r2SCAN run on intermetallic Mg2ZrRh3 (space group No. 123) finished: cell volume per atom = 15.8 A^3/atom
r2SCAN+U run on MnV5O12 (manganese vanadium oxide) (space group No. 5) finished: cell volume per atom = 13.7 A^3/atom
r2SCAN+rVV10 run on Tl3Sc3HfSe8 (thallium scandium hafnium selenide) (space group No. 166) finished: cell volume per atom = 26.9 A^3/atom
r2SCAN run on BeZnSe2 (space group I-42d) finished: cell volume per atom = 19.8 A^3/atom
r2SCAN run on intermetallic V8Sn (space group No. 139) finished: cell volume per atom = 14.2 A^3/atom
r2SCAN run on intermetallic Pd2PtCu3 (space group No. 65) finished: cell volume per atom = 13.3 A^3/atom
r2SCAN run on Ba3NbF10 (barium niobium fluoride) (space group No. 63) finished: cell volume per atom = 15.7 A^3/atom
PBEsol run on intermetallic Ti5Ta (space group No. 189) finished: cell volume per atom = 16.9 A^3/atom
vdW-DF-cx run on CsCl-type TmCd finished: cell volume per atom = 24.0 A^3/atom [experiment: volume 24.21 Å³/atom (diffraction)]
r2SCAN run on CoV2Se4 (cobalt vanadium selenide) (space group No. 12) finished: cell volume per atom = 18.9 A^3/atom
r2SCAN run on germanium difluoride (space group No. 19) finished: cell volume per atom = 16.3 A^3/atom [experiment: volume 16.73 Å³/atom (diffraction)]
r2SCAN+rVV10 run on TbTe3 (space group Cmcm) finished: cell volume per atom = 30.0 A^3/atom